HfSnTe4 in I-4, tetragonal by PBEsol => lowest zone-centre optic mode frequency (negative when imaginary) 26.42 cm⁻¹, coefficient of linear expansion at 300 K averaged over the three principal axes 11.18 10⁻⁶/K, mean Gruneisen parameter ⟨γ⟩ (300 K) 0.436, isobaric heat capacity Cp at T = 300 K 146.58 J/(mol K), entropy at 298.15 K 315.78 J/(mol K)
CaB2SnO6 in R-3, rhombohedral by PBEsol => lowest zone-centre optic mode frequency (negative when imaginary) 164.0 cm⁻¹, coefficient of linear expansion at 300 K averaged over the three principal axes 5.431 10⁻⁶/K, mean Gruneisen parameter ⟨γ⟩ (300 K) 0.789, isobaric heat capacity Cp at T = 300 K 161.0 J/(mol K), entropy at 298.15 K 152.3 J/(mol K)
wurtzite magnesium selenide (MgSe) in P63mc, hexagonal by PBEsol => lowest zone-centre optic mode frequency (negative when imaginary) 53.71 cm⁻¹, coefficient of linear expansion at 300 K averaged over the three principal axes 4.004 10⁻⁶/K, mean Gruneisen parameter ⟨γ⟩ (300 K) 0.394, isobaric heat capacity Cp at T = 300 K 46.06 J/(mol K), entropy at 298.15 K 66.86 J/(mol K); vs measured: MgSe (phase not stated): standard entropy = 62.8 J/(mol K) (298 K); MgSe (rock salt, Fm-3m): heat capacity = 47.98 J/(mol K) (298 K)
SrAgTeF in P4/nmm, tetragonal by PET-OMAD-S (machine-learned potential) => lowest zone-centre optic mode frequency (negative when imaginary) 52.84 cm⁻¹, coefficient of linear expansion at 300 K averaged over the three principal axes 19.84 10⁻⁶/K, mean Gruneisen parameter ⟨γ⟩ (300 K) 1.653, isobaric heat capacity Cp at T = 300 K 98.80 J/(mol K), entropy at 298.15 K 166.68 J/(mol K)
AlB2-type vanadium diboride (VB2) by PET-OMAD-S (machine-learned potential) => lowest zone-centre optic mode frequency (negative when imaginary) 459.6 cm⁻¹, coefficient of linear expansion at 300 K averaged over the three principal axes 5.215 10⁻⁶/K, basal-plane linear expansion coefficient α⊥ at 300 K 3.846 10⁻⁶/K, linear thermal expansion coefficient parallel to the c axis at 300 K 7.955 10⁻⁶/K, mean Gruneisen parameter ⟨γ⟩ (300 K) 1.342, isobaric heat capacity Cp at T = 300 K 45.42 J/(mol K); vs measured: linear thermal expansion coefficient = 7.6 10⁻⁶/K (300 to 1300 K), linear thermal expansion coefficient = 4.7 10⁻⁶/K (in the basal plane, 300 K, high-temperature X-ray powder diffraction), linear thermal expansion coefficient = 7.6 10⁻⁶/K, heat capacity = 47 J/(mol K) (298.15 K)
Sc2InN3 in I4/mmm, tetragonal by PBEsol => lowest zone-centre optic mode frequency (negative when imaginary) 133.7 cm⁻¹, coefficient of linear expansion at 300 K averaged over the three principal axes 8.743 10⁻⁶/K, basal-plane linear expansion coefficient α⊥ at 300 K 9.091 10⁻⁶/K, linear thermal expansion coefficient parallel to the c axis at 300 K 8.046 10⁻⁶/K, mean Gruneisen parameter ⟨γ⟩ (300 K) 1.861, isobaric heat capacity Cp at T = 300 K 120.42 J/(mol K)
cubic antiperovskite Ca3NBi by PET-OMAD-S (machine-learned potential) => lowest zone-centre optic mode frequency (negative when imaginary) 100.3 cm⁻¹, coefficient of linear expansion at 300 K averaged over the three principal axes 15.43 10⁻⁶/K, mean Gruneisen parameter ⟨γ⟩ (300 K) 1.598, isobaric heat capacity Cp at T = 300 K 116.65 J/(mol K), entropy at 298.15 K 161.00 J/(mol K)
AlB2-type niobium diboride (NbB2) in P6/mmm, hexagonal, 8 GPa by PBEsol => lowest zone-centre optic mode frequency (negative when imaginary) 455.1 cm⁻¹, coefficient of linear expansion at 300 K averaged over the three principal axes 4.873 10⁻⁶/K, basal-plane linear expansion coefficient α⊥ at 300 K 2.614 10⁻⁶/K, linear thermal expansion coefficient parallel to the c axis at 300 K 9.391 10⁻⁶/K, mean Gruneisen parameter ⟨γ⟩ (300 K) 1.635, isobaric heat capacity Cp at T = 300 K 48.15 J/(mol K); vs measured: NbB2 (P6/mmm) at ambient pressure: linear thermal expansion coefficient = 7.9 10⁻⁶/K (293 to 1273 K), linear thermal expansion coefficient = 5.51 10⁻⁶/K (polycrystal, in the basal plane, 298 to 1023 K, high-temperature X-ray diffraction), linear thermal expansion coefficient = 9.21 10⁻⁶/K (polycrystal, along c, 298 to 1023 K, high-temperature X-ray diffraction), heat capacity = 49.41 J/(mol K) (298.16 K)
rutile germania (GeO2) in P42/mnm, tetragonal, 12 GPa by PBEsol => lowest zone-centre optic mode frequency (negative when imaginary) 126.8 cm⁻¹, coefficient of linear expansion at 300 K averaged over the three principal axes 3.585 10⁻⁶/K, basal-plane linear expansion coefficient α⊥ at 300 K 3.933 10⁻⁶/K, linear thermal expansion coefficient parallel to the c axis at 300 K 2.888 10⁻⁶/K, mean Gruneisen parameter ⟨γ⟩ (300 K) 1.004, isobaric heat capacity Cp at T = 300 K 50.25 J/(mol K); vs measured: GeO2 (crII, P42/mnm) at ambient pressure: heat capacity = 50.166 J/(mol K) (298.15 K); GeO2 (rutile, P42/mnm) at ambient pressure: linear thermal expansion coefficient = 1.7 10⁻⁶/K (along c, 298 K), Grüneisen parameter = 1.166 (293 K, thermal, from Hill average bulk modulus, ultrasonic pulse); GeO2 (tetragonal, P42/mnm) at ambient pressure: linear thermal expansion coefficient = 4.51 10⁻⁶/K (300 K, directional average), linear thermal expansion coefficient = 7.01 10⁻⁶/K (in the basal plane, 300 K)
D022 InPd3 by PBEsol => lowest zone-centre optic mode frequency (negative when imaginary) 138.0 cm⁻¹, coefficient of linear expansion at 300 K averaged over the three principal axes 11.96 10⁻⁶/K, mean Gruneisen parameter ⟨γ⟩ (300 K) 2.404, isobaric heat capacity Cp at T = 300 K 99.92 J/(mol K), entropy at 298.15 K 152.08 J/(mol K)
defect chalcopyrite cadmium gallium telluride (CdGa2Te4) by PET-OMAD-S (machine-learned potential) => lowest zone-centre optic mode frequency (negative when imaginary) 50.82 cm⁻¹, coefficient of linear expansion at 300 K averaged over the three principal axes 9.681 10⁻⁶/K, mean Gruneisen parameter ⟨γ⟩ (300 K) 0.652, isobaric heat capacity Cp at T = 300 K 169.89 J/(mol K), entropy at 298.15 K 308.56 J/(mol K)
TiSiSe in P4/nmm by PBEsol => lowest zone-centre optic mode frequency (negative when imaginary) 140.3 cm⁻¹, coefficient of linear expansion at 300 K averaged over the three principal axes 9.823 10⁻⁶/K, basal-plane linear expansion coefficient α⊥ at 300 K 6.908 10⁻⁶/K, linear thermal expansion coefficient parallel to the c axis at 300 K 15.65 10⁻⁶/K, mean Gruneisen parameter ⟨γ⟩ (300 K) 1.584, isobaric heat capacity Cp at T = 300 K 66.99 J/(mol K)
In2Si2O7 in C2/m by PET-OMAD-S (machine-learned potential) => lowest zone-centre optic mode frequency (negative when imaginary) 105.2 cm⁻¹, coefficient of linear expansion at 300 K averaged over the three principal axes 2.529 10⁻⁶/K, mean Gruneisen parameter ⟨γ⟩ (300 K) 0.496, isobaric heat capacity Cp at T = 300 K 190.3 J/(mol K), entropy at 298.15 K 190.7 J/(mol K)
ilmenite cadmium titanate (CdTiO3) by PBEsol => lowest zone-centre optic mode frequency (negative when imaginary) 111.8 cm⁻¹, coefficient of linear expansion at 300 K averaged over the three principal axes 8.060 10⁻⁶/K, mean Gruneisen parameter ⟨γ⟩ (300 K) 1.420, isobaric heat capacity Cp at T = 300 K 99.35 J/(mol K), entropy at 298.15 K 103.15 J/(mol K); vs measured: standard entropy = 104.6 J/(mol K) (hexagonal, 298 K); CdTiO3 (phase not stated): heat capacity = 98.5 J/(mol K) (298 K)
Lu in P63/mmc by PET-OMAD-S (machine-learned potential) => lowest zone-centre optic mode frequency (negative when imaginary) 65.84 cm⁻¹, coefficient of linear expansion at 300 K averaged over the three principal axes 9.968 10⁻⁶/K, basal-plane linear expansion coefficient α⊥ at 300 K 8.381 10⁻⁶/K, linear thermal expansion coefficient parallel to the c axis at 300 K 13.14 10⁻⁶/K, mean Gruneisen parameter ⟨γ⟩ (300 K) 0.942, isobaric heat capacity Cp at T = 300 K 24.80 J/(mol K); vs measured: linear thermal expansion coefficient = 9.9 10⁻⁶/K (hexagonal), linear thermal expansion coefficient = 4.8 10⁻⁶/K (in the basal plane, 295 K, CRC Handbook rare-earth table), linear thermal expansion coefficient = 20 10⁻⁶/K (along c, 293 K), Grüneisen parameter = 1.15 (hcp), heat capacity = 27.1 J/(mol K) (hexagonal, 298 K)
wurtzite indium antimonide (InSb), starting prototype: wurtzite by PBEsol => lowest zone-centre optic mode frequency (negative when imaginary) 28.36 cm⁻¹, coefficient of linear expansion at 300 K averaged over the three principal axes 4.763 10⁻⁶/K, basal-plane linear expansion coefficient α⊥ at 300 K 4.360 10⁻⁶/K, linear thermal expansion coefficient parallel to the c axis at 300 K 5.571 10⁻⁶/K, mean Gruneisen parameter ⟨γ⟩ (300 K) 0.524, isobaric heat capacity Cp at T = 300 K 48.48 J/(mol K); vs measured: InSb (F-43m): linear thermal expansion coefficient = 5.37 10⁻⁶/K (295 K), linear thermal expansion coefficient = 5.04 10⁻⁶/K (300 K, handbook value), Grüneisen parameter = 0.56 (high-temperature value, thermal expansion), heat capacity = 49.5 J/(mol K) (298.15 K); InSb (sphalerite, F-43m): linear thermal expansion coefficient = 4.7 10⁻⁶/K (300 K)
MgCd2Te3 in I-4m2, tetragonal by PBEsol => lowest zone-centre optic mode frequency (negative when imaginary) 34.81 cm⁻¹, coefficient of linear expansion at 300 K averaged over the three principal axes 4.932 10⁻⁶/K, mean Gruneisen parameter ⟨γ⟩ (300 K) 0.497, isobaric heat capacity Cp at T = 300 K 144.66 J/(mol K), entropy at 298.15 K 267.78 J/(mol K)
Hf2Cd in I4/mmm, tetragonal by PBEsol => lowest zone-centre optic mode frequency (negative when imaginary) 88.78 cm⁻¹, coefficient of linear expansion at 300 K averaged over the three principal axes 9.310 10⁻⁶/K, basal-plane linear expansion coefficient α⊥ at 300 K 12.31 10⁻⁶/K, linear thermal expansion coefficient parallel to the c axis at 300 K 3.303 10⁻⁶/K, mean Gruneisen parameter ⟨γ⟩ (300 K) 1.404, isobaric heat capacity Cp at T = 300 K 75.33 J/(mol K)
A15 Ti3Sb by PET-OMAD-S (machine-learned potential) => lowest zone-centre optic mode frequency (negative when imaginary) 93.30 cm⁻¹, coefficient of linear expansion at 300 K averaged over the three principal axes 11.63 10⁻⁶/K, mean Gruneisen parameter ⟨γ⟩ (300 K) 1.689, isobaric heat capacity Cp at T = 300 K 95.84 J/(mol K), entropy at 298.15 K 129.40 J/(mol K)
InAl2N3 in P3m1 by PET-OMAD-S (machine-learned potential) => lowest zone-centre optic mode frequency (negative when imaginary) 107.1 cm⁻¹, coefficient of linear expansion at 300 K averaged over the three principal axes 3.451 10⁻⁶/K, basal-plane linear expansion coefficient α⊥ at 300 K 4.350 10⁻⁶/K, linear thermal expansion coefficient parallel to the c axis at 300 K 1.651 10⁻⁶/K, mean Gruneisen parameter ⟨γ⟩ (300 K) 0.744, isobaric heat capacity Cp at T = 300 K 102.90 J/(mol K)
TiCrC2 in R-3m, rhombohedral by PBEsol => lowest zone-centre optic mode frequency (negative when imaginary) 176.9 cm⁻¹, coefficient of linear expansion at 300 K averaged over the three principal axes 7.581 10⁻⁶/K, basal-plane linear expansion coefficient α⊥ at 300 K 9.819 10⁻⁶/K, linear thermal expansion coefficient parallel to the c axis at 300 K 3.104 10⁻⁶/K, mean Gruneisen parameter ⟨γ⟩ (300 K) 2.140, isobaric heat capacity Cp at T = 300 K 71.80 J/(mol K)
tetragonal zirconium dihydride (ZrH2), 10 GPa by PBEsol => lowest zone-centre optic mode frequency (negative when imaginary) 1172 cm⁻¹, coefficient of linear expansion at 300 K averaged over the three principal axes 4.011 10⁻⁶/K, mean Gruneisen parameter ⟨γ⟩ (300 K) 1.133, isobaric heat capacity Cp at T = 300 K 27.993 J/(mol K), entropy at 298.15 K 31.86 J/(mol K); vs measured: ZrH2 (I4/mmm) at ambient pressure: linear thermal expansion coefficient = 9.3 10⁻⁶/K (polycrystal, 297 to 573 K, X-ray diffraction), heat capacity = 31 J/(mol K) (single crystal, 298 K), standard entropy = 35 J/(mol K) (single crystal, 298 K)
niobium monoxide (NbO) in Pm-3m, cubic, 1.5 GPa by PET-OMAD-S (machine-learned potential) => lowest zone-centre optic mode frequency (negative when imaginary) 143.4 cm⁻¹, coefficient of linear expansion at 300 K averaged over the three principal axes 5.488 10⁻⁶/K, mean Gruneisen parameter ⟨γ⟩ (300 K) 1.449, isobaric heat capacity Cp at T = 300 K 40.96 J/(mol K), entropy at 298.15 K 42.62 J/(mol K); vs measured: NbO (Pm-3m) at ambient pressure: linear thermal expansion coefficient = 4.8 10⁻⁶/K (295 to 1123 K, quoted in a table), heat capacity = 9.86 cal/(mol K) (298 K), standard entropy = 46 J/(mol K) (298 K)
BPSe4 in I-4, tetragonal by PBEsol => lowest zone-centre optic mode frequency (negative when imaginary) 70.52 cm⁻¹, average high-frequency dielectric constant 8.502, coefficient of linear expansion at 300 K averaged over the three principal axes 9.853 10⁻⁶/K, mean Gruneisen parameter ⟨γ⟩ (300 K) 0.537, isobaric heat capacity Cp at T = 300 K 129.30 J/(mol K), entropy at 298.15 K 183.84 J/(mol K)